With r2SCAN meta-GGA, we obtain for Ca2Ni6P5 (#139) a density of states at the Fermi energy of 0.53 per eV per atom. With PET-OMAD-S (machine-learned potential), we obtain for Ta2MoSi (#131) an elastic stiffness c44 of 93.01 GPa, a Poisson's ratio (Voigt–Reuss–Hill average) of 0.278, a polycrystalline P-wave velocity of 5.253 km s⁻¹, an aggregate shear-wave velocity V_S of 2.913 km s⁻¹ and a Debye temperature (elastic) of 386.7 K. With rVV10, we obtain for C9H5N (#2) (-1.5% isotropic strain within the (001) plane) a V/N of 10.6 Å3/atom. As measured, unstrained C9H5N (P-1) has a volume of 11.28 Å³/atom (120 K, diffraction). Calculations on the 99Ru Mössbauer spectrum of Sc2Ru5Si3 (Cmc21) with r2SCAN meta-GGA yield a mean isomer shift δ with respect to metallic ruthenium of -0.27 mm/s. Calculations on MgSn3Te4 (#123) with r2SCAN+rVV10 yield a per-axis rms displacement of Mg atoms from equilibrium at 0 K of 0.079 Å, a per-axis rms displacement of Sn atoms from equilibrium at 0 K of 0.046 Å and a per-axis rms displacement of Te atoms from equilibrium at 0 K of 0.042 Å. Calculations on AgVO3 (Cmcm) with r2SCAN shifted to the HSE06 gap yield a calculated absorption onset energy minus bandgap of 0.41 eV, an absorption threshold for vertical transitions at α = 10 μm⁻¹ of 3.43 eV, an absorption coefficient at 589 nm from direct transitions of 0.00 per μm and an ideal solar conversion efficiency of a 0.5 micron thick PV cell without phonon-assisted absorption of 6.2 %. With r2SCAN meta-GGA, we obtain for BaNpTcO6 (#149) a calculated E_gap of 1.17 eV. With r2SCAN meta-GGA, we obtain for VOs (Pm-3m) a modulus of elasticity in shear of 142 GPa, a tensile modulus of 367 GPa, a Poisson's coefficient ν of 0.29, a theoretical density of 14.7 g/cm³, an incompressibility K of 296 GPa and a universal anisotropy of 0.05. Calculations on C14H17N3O3 (#2) with r2SCAN+rVV10 yield an average Bader volume of C of 8.8 Å3, an average Bader volume of H of 5.8 Å3, an average Bader volume of O of 15.8 Å3 and an average Bader volume of N of 9.9 Å3. Calculations on Ti2RuAl (#71) with HSE06 hybrid DFT (remark: without LO-TO splitting) yield a highest optical phonon frequency at Γ of 329 1/cm. Calculations on CaNb2O6 (#12) with MACE-MPA-0 (machine-learned potential) (remark: without LO-TO splitting) yield a highest optical phonon frequency at Γ of 814 1/cm. Measurements on CaNb2O6 (Pbcn) find a highest zone-centre phonon of 904 cm⁻¹ (powder, FT-Raman at room temperature). With r2SCAN meta-GGA, we obtain for Sc3NiCu2Al3 (#189) an Im ε_inter at ħω = 3 eV of 11 and an Im ε_inter at ħω = 5 eV of 8.1. With r2SCAN+U, we obtain for CaV2O(PO4)2 (Pnma) an upper limit of the phonon spectrum of 1254 1/cm, a frequency of the uppermost LO branch as q → 0 of 1254 1/cm, a ⟨ω_ph⟩ of 475 1/cm, a Θ_D from the first moment of the phonon DOS of 912 K, a maximum phonon gap of 266 1/cm and a zero-point energy (ZPE) of 88.4 meV atom⁻¹. Calculations on Fe2Ga (#194) with r2SCAN meta-GGA yield a principal EFG component V_zz at the Ga site of 1.93 ×10²¹ V/m², a η of the EFG at Ga of 0.00, a Ga quadrupolar coupling magnitude of 7.98 MHz and a max. NQR freq. (Ga) of 3.99 MHz. Calculations on recoil-free γ-ray resonance absorption by iron-57 in C12H14FeN2O2S2 (#2) with r2SCAN+rVV10 yield an iron isomer shift referenced to α-Fe foil of -0.11 mm/s, a Mössbauer quadrupole splitting of iron of 0.73 mm/s, a principal EFG component V_zz at the Fe site of 4.32 ×10²¹ V/m² and a η of the EFG at Fe of 0.24. With r2SCAN meta-GGA, we obtain for TiNiSi-type MnCoGe a nearest-neighbour bond length d(Co–Ge) of 2.30 Å and a nearest-neighbour bond length d(Mn–Ge) of 2.60 Å. Calculations on Tb2Pd2In (#127) with r2SCAN meta-GGA yield an intraband plasma frequency Ω_p of 3.8 eV, a square root of the mean-square Fermi velocity of 0.49 ×10⁶ m/s, a DOS at E_F summed over both spin channels of 0.49 per eV per atom, an electron–phonon coupling constant λ of 0.40, a transport electron-phonon coupling constant of 0.43 and a phonon energy at which the cumulative transport electron-phonon coupling reaches half its total of 9.8 meV. Calculations on Ni5PbSi (#123) with SevenNet-l3i5 (machine-learned potential) yield an elastic stiffness c44 of 41.96 GPa, a Poisson's ratio (Voigt–Reuss–Hill average) of 0.377, a polycrystalline P-wave velocity of 4.494 km s⁻¹, an aggregate shear-wave velocity V_S of 1.995 km s⁻¹ and a Debye temperature (elastic) of 283.5 K. With r2SCAN meta-GGA, we obtain for Li4CuGa2 (#166) a calculated E_gap of 0.00 eV. With r2SCAN meta-GGA, we obtain for TbRh2B2C (I4/mmm) (remark: metallic, and in good metals electrons carry most of the heat) a B/G of 3.83, a longitudinal sound velocity of 5.68 km s⁻¹, a v_t of 2.50 km s⁻¹, an average speed of sound of 2.82 km s⁻¹, a Θ_D of 364 K and an amorphous limit of the lattice thermal conductivity of 1.1 W m-1 K-1. With PET-OMat-S (machine-learned potential), we obtain for CrPt7 (#225) a heat of formation of -0.12 eV/atom. Calculations on Zr3SnO8 (#215) with r2SCAN meta-GGA (remark: signs depend on the cell's orientation) yield a piezoelectric matrix element d14 (strain-charge form) of 67.3 pC/N. Calculations on the (110) surface of Zr3Te (P4/mmm) (7.8 Å film) with HISS (remark: doubtful: it includes the strain energy of another functional's geometry) yield a surface energy σ of 1.49 J/m². Calculations on Y2CoTiO6 (#148) with PET-OMat-S (machine-learned potential) yield a V/N of 11.9 Å3/atom.